Calculated properties

Q: What does HSE06 hybrid DFT give for a Bi-on-Te substitution (next to 1 Be and 3 Zn) in ZnHgBe2Te4 (No. 156) (substitution level 1/16) (remark: doubtful: it includes the strain energy of another functional's geometry)?
A: The ΔE_sub is 2.09 eV.

Task: estimate the r2SCAN+U result for CuSbF7 (No. 74).
Answer: per-atom electron population of the occupied F(2p) states 5.6 and band center ε_2p − E_VBM of occupied F states -2.53 eV

Q: What does HSE06 hybrid DFT give for Gd2Ba2O5 (No. 99)?
A: The calculated band gap is 3.90 eV.

Q: What does r2SCAN+rVV10 give for Ag2SrGeSe4 (No. 23)?
A: The C11 is 100 GPa, the C12 is 45.3 GPa, the C13 is 35.0 GPa, the C22 is 53.1 GPa, the C23 is 30.5 GPa and the C33 is 52.1 GPa.

Q: What does r2SCAN meta-GGA give for a complex of a S-on-O substitution and a C-on-O substitution in monoclinic hafnium oxide (remark: the host may rearrange around C_O–S_O(+8); C_O–S_O(+8) may not be converged; the host may rearrange around C_O(+6); C_O(+6) may not be converged; a level of C_O–S_O may be missing)?
A: The Eb for C(O)^{••••••} + S(O)^{••} → (C(O)–S(O))^{••••••••} (positive if bound) is -1.01 eV.

Task: estimate the HSE06 hybrid DFT result for barium peroxide (BaO2) (No. 71).
Answer: cell volume per atom 18.3 A^3/atom
In experiments on BaO2 (I4/mmm), the volume is 16.52 Å³/atom (diffraction).

Task: estimate the r2SCAN meta-GGA result for Co2Fe5 (No. 12).
Answer: enthalpy of formation -0.12 eV/atom

Task: estimate the r2SCAN meta-GGA result for HfMgK2S4 (No. 10).
Answer: magnitude of CQ(Hf) 1164 MHz and Hf NQR frequency ν_NQR (highest line) 248 MHz

Q: What does r2SCAN+U give for CaMn2P4O14 (No. 1)?
A: The B/G is 2.00, the longitudinal wave velocity is 5.46 km/s, the sound velocity vT (shear mode) is 2.99 km/s, the average elastic wave velocity vm is 3.33 km/s, the θD is 409 K and the minimum phonon thermal conductivity is 1.1 W/mK.

Task: estimate the r2SCAN+rVV10 result for titanium tritelluride (TiTe3) (No. 11).
Answer: bulk elastic modulus 36 GPa

Q: What does HISS give for HfZr2Pt4Ge4 (Immm) (on the lattice of HfZr2Ni4Ge4)?
A: The calculated band gap is 0.00 eV.

Task: estimate the HSE06 hybrid DFT result for a missing Cu atom in AlInCu2Te4 (No. 82) (Wyckoff 2c, x = 0, y = 0.5, z = 0.25).
Answer: ε(1-/0) − Ev 0.05 eV and Ec − ε(1-/0) 1.50 eV